amorphous Ge41S30Te24Se5 / r2SCAN (remark: a learned potential made the glass) / static relative permittivity 16.595
Cu3TaSe2S2 [Cmm2], at 300 K / r2SCAN / median mean free path Λ of thermal energy carriers 79 nm / median heat-carrier speed 1.9 km/s / median relaxation time of heat-carrying phonons 37 ps
orthorhombic LaYO3 [Pnma], O vacancy, site 8d at 0.19 0.57 0.69 / r2SCAN with HSE06 band edges (remark: further charges may be stable) / zero-phonon line (ZPL) for hole capture at q = +1 3.27 eV / relaxation energy for hole capture in charge state +1 0.89 eV / average phonon energy for hole capture in charge state +1 46 meV / lower bound on the HR factor for hole capture at charge +1 19.1 / classical barrier height Eb for nonradiative h⁺ capture at q = +1 1.60 eV / emission peak energy for radiative hole capture in charge state +1 2.38 eV
tetragonal La₂Pt₄InSn₃ [P4̄m2, #115] / PET-MAD-S 1.6 (machine-learned potential) / E_f -0.97 eV/atom
tetragonal BaAu₃Sn [I4mm, #107] / r2SCAN / principal EFG component Vzz at the Ba site -5.94 ×10²¹ V/m² / EFG asymmetry parameter η at the Ba site 0.00 / magnitude of the Ba quadrupole coupling constant 33.9 MHz / highest nuclear quadrupole resonance frequency of barium 17.0 MHz / principal EFG component Vzz at the Sn site -1.37 ×10²¹ V/m² / EFG asymmetry parameter η at the Sn site 0.00
orthorhombic SrLa₂Se₄ [Pnma, #62] / r2SCAN+rVV10 / splitting of the top two valence bands 0.00 eV
orthorhombic AuIn [Pnma, #62] / HSE06 / computed energy gap 0.00 eV [experimental value: AuIn (phase not stated): band gap 0 eV (a metal, no gap)]
orthorhombic AuGa₄S₇ [Pmn2₁, #31] / r2SCAN+rVV10 / electron DOS effective mass 4.2 m_0 / Nc at room temperature 2.1e+20 cm^-3 / ΔE to next CB (same spin) 0.00 eV / effective mass (holes) 1.7 m_0 / valence band DOS mass 5.3 m_0 / effective DOS Nv (T = 300 K) 3.1e+20 cm^-3
monoclinic Sr₈IrIn₂ [C2/m, #12] / r2SCAN / C44 12.4 GPa / C55 10.7 GPa / C66 14.9 GPa / C15 -5.1 GPa / C25 2.7 GPa / C35 -2.5 GPa
β-LaNi₅H₇ / r2SCAN / highest spin moment in any atom-centred sphere 0.36 Bohr magnetons / average spin splitting in the highest 1 eV of occupied states 0.007 eV / mean spin splitting ⟨ΔEs⟩ of the empty bands (lowest 1 eV) 0.007 eV / maximum current spin polarization 0.0 % / energy by which the best altermagnetic configuration is favored over the best non-altermagnetic one 0.8 meV per magnetic atom
beta-As₂Te₃ [R3̄m, #166], without spin polarization / rev-vdW-DF2 / volume per atom 28.2 Å^3/atom [experimental value: As2Te3 (C2/m): volume 28.47 Å³/atom (diffraction)]
orthorhombic La₃Lu₅Pd₄ [Pmm2, #25] / r2SCAN / highest Γ-point phonon frequency without LO–TO splitting 164 cm-1 / frequency of the lowest-lying optical mode 26 cm-1 / in-phase vibration frequency of La and its periodic replicas 65 cm-1